Reported measurements

Hg2AsCl2 (C2/m, 40 atoms per cell, diffraction) | measured | unit cell volume 1007 Å³
ScBi (NaCl type, Fm-3m, 8 atoms per cell, X-ray diffraction) | measured | unit cell volume 211.1 Å³
Hf5AlSn2 (I4/mcm, Z = 4) | measured | unit cell volume 672.3 Å³
Sr3DyRhO6 (R-3c, hexagonal axes, 66 atoms per cell, powder X-ray diffraction) | measured | unit cell volume 936.4 Å³
Ni10P3Sn (P-3m1, 42 atoms per cell) | measured | unit cell volume 490.7 Å³
K3B3H8O10 (Cmc21, Z = 4, 296 K, diffraction) | measured | unit cell volume 993 Å³
Li2S (fluorite, Fm-3m, 12 atoms per cell, X-ray diffraction) | measured | unit cell volume 186.2 Å³
CuGa2 (θ, tetragonal, P4/mmm, Z = 1) | measured | unit cell volume 46.76 Å³